First-principles data

According to MACE-MPA-0 (machine-learned potential), CdSbAsO5 (P-1) has a V/N of 15.3 Å3/atom.

At the r2SCAN+U+rVV10 level, Ti$_{2}$I$_{3}$Br (#31) shows an exfoliation energy normalised by in-plane area of 12.1 meV/Å², an E$_{exfol}$/atom of 59 meV atom⁻¹ and an electrostatic potential step across the monolayer of 0.01 eV.

According to HSE, Be$_{9}$C$_{3}$N$_{2}$ (#58) has a theoretical smallest direct gap of 2.42 eV.

According to HSE, Ba3CrN3 (Cmcm) (remark: doubtful: it includes the strain energy of another functional's geometry) has a ΔH$_{f}$ of -0.57 eV per atom.

According to r2SCAN+rVV10, the Ba$_{2}$ZrS$_{4}$(001)/indium monoselenide (0001) (P6$_{3}$/mmc) interface has a work per unit area to separate the interface into two free surfaces of 0.31 J/m², a smallest cross-interface atomic separation of 3.52 Å and an interfacial dipole energy of -0.31 eV.

Measurements on Ge2Sb2Te5 (alloy, Fm-3m) find an electronic permittivity of 37.1 (film, FTIR reflectance and ellipsometry). Measurements on Ge2Sb2Te5 (hexagonal, P-3m1) find a refractive index of 3.9 (film, at 650 nm). According to r2SCAN and r2SCAN+rVV10, trigonal GST-225 (remark: has imaginary modes) has an electronic contribution to the dielectric constant of 48.3, a refr. index of 6.95, a birefringence of 1.612, a reflectance in the transparent region below the gap of 0.560, an electronic polarisability of 60.3 Å³ per formula unit and an ω$_{LO}$,max of 173 cm⁻¹.

According to rVV10, NiGe (nickel germanide) (#129) (-4.5% biaxial strain in the (110) plane, other dimensions held) has a lowest optical-branch frequency at the BZ center (negative for an imaginary mode) of 110.1 cm⁻¹.

According to r2SCAN+rVV10, PtGeS4 (P2/m) has an energy above the convex hull of 13 meV atom⁻¹, a cohesion energy of 4.18 eV per atom, a volumetric mass density of 5.63 g/cm^3 and a formation energy per atom including spin-orbit coupling of -0.431 eV per atom.

In the lab, BPS4 (α, orthorhombic, I222) shows a density of 2.12 g/cm³ (calculated from measured lattice parameters, X-ray). At the r2SCAN+rVV10 level, BPS$_{4}$ (boron thiophosphate) (#16) shows an energy above the convex hull of 12 meV atom⁻¹, a cohesion energy of 4.05 eV per atom and a volumetric mass density of 2.22 g/cm^3.

According to r2SCAN with HSE06 band edges, fluorine at the oxygen position in Na$_{3}$SbO$_{3}$ (#217) (in the growth that favours it most) has a formation energy E$_{f}$ of the defect with charge 0 for a Fermi level at the top of the valence band of 1.25 eV and a formation energy E$_{f}$ of the defect with charge -1 for a Fermi level at the top of the valence band of 4.08 eV.

According to PET-OMat-S (machine-learned potential), BePbPAs (#24) has a V/N of 22.5 Å3/atom.

According to r2SCAN0, TiPd$_{2}$O$_{6}$ (#162) (on the lattice of ZrPd2O6) has a theoretical bandgap energy of 3.05 eV.

According to r²SCAN, Sc$_{4}$Ir$_{3}$Ag (#123) (remark: metallic, and in good metals electrons carry most of the heat) has a Pugh's ratio B/G of 2.10, a longitudinal elastic wave velocity (v$_{l}$) of 4.69 km/s, a S-wave velocity V$_{S}$ of 2.53 km/s, a mean sound speed of 2.83 km/s, a T$_{Debye}$ of 325 K and an amorphous limit of the lattice thermal conductivity of 0.81 W/(m K).

At the r²SCAN level, Sc$_{6}$OsZn$_{5}$ (#65) shows an average Bader charge of Sc of 1.48 e, an average Bader charge of Os of -2.55 e and an average Bader charge of Zn of -1.26 e.

According to r²SCAN, CrFe$_{11}$Si$_{4}$ (#166) has a shear modulus of 73.9 GPa, an E-modulus of 196 GPa, a Poisson's coefficient ν of 0.33, a volumetric mass density of 7.28 g/cm^3, a bulk modulus under hydrostatic loading of 187 GPa and a universal anisotropy of 3.8.

According to r²SCAN, CuIn$_{2}$Ge$_{2}$N$_{5}$ (#33) has a volumetric mass density of 6.53 g/cm^3, a formation energy ΔE$_{cp}$ relative to the most competing phases of 64 meV atom⁻¹ and a cohesion energy of 4.09 eV per atom.

According to r2SCAN+rVV10, Bi$_{3}$In$_{3}$S$_{8}$ (#166) has a ħω_p of 2.91 eV, a √⟨v_F²⟩ of 6.28 ×10⁵ m/s, a ρλ of 37.1 ×10⁻¹⁶ Ω m², an ω$_{p}$,min of 2.34 eV, a plasma frequency along the direction where it is highest of 3.16 eV and a product of bulk resistivity and mean free path (ρ$_{0λ}$) along the optimal axis of 32.1 ×10⁻¹⁶ Ω m².

According to HSE, HfSnS$_{4}$ (#10) has a theoretical smallest direct gap of 1.63 eV, a theoretical E$_{g}$ (with SOC) of 0.82 eV and a theoretical smallest same-k valence-to-conduction gap with SOC of 1.61 eV.

At the DD-r2SCANH level, MgCd$_{2}$S$_{3}$ (#119) shows a theoretical direct band gap of 3.299 eV.

At the r²SCAN level, Ba3Fe2TiO9 (P-3m1) shows a magnetic ordering (Curie) temperature of 346 K, a magnetic ordering temperature in the mean-field approximation of 659 K, a Θ$_{CW}$ of 659 K and a magnon bandwidth W of 187 meV.

At the r2SCAN+rVV10 level, amorphous 61.3Ga$_{2}$O$_{3}$·27.4Al$_{2}$O$_{3}$·11.3SnO$_{2}$ (remark: a learned potential made the glass) shows a specific mass of 4.88 g/cm^3.

At the r²SCAN level, Zn$_{2}$MoO$_{4}$(TeO$_{3}$) (#4) shows a bulk modulus B$_{0}$ of 51 GPa.

In experiments on TiCr2 (P63/mmc), a = 4.932, c = 7.961 Å (MgZn2 type (C14), high-temperature form). At the r²SCAN level, C14 TiCr2 (P63/mmc) shows a unit-cell parameter a of 4.856 Å and a c-axis lattice parameter of 7.784 Å.

At the r²SCAN level, amorphous Si$_{0.65}$Sr$_{0.35}$O$_{0.895}$N$_{0.503}$ (remark: a learned potential made the glass) shows a zero-frequency dielectric constant of 9.483.